Laboratory data

PbSe (rock-salt, Fm-3m, 8 atoms per cell, 300 K) by measurement -> unit cell volume 229.2 Å³
Cs2Cr3O10 (Pbca, 120 atoms per cell, 293 K, diffraction) by measurement -> unit cell volume 2241 Å³
SnAs (NaCl-type, Fm-3m, Z = 4, diffraction) by measurement -> unit cell volume 187.7 Å³
TiGeIr (Pnma, Z = 4, polycrystal, 295 K, powder XRD) by measurement -> unit cell volume 182 Å³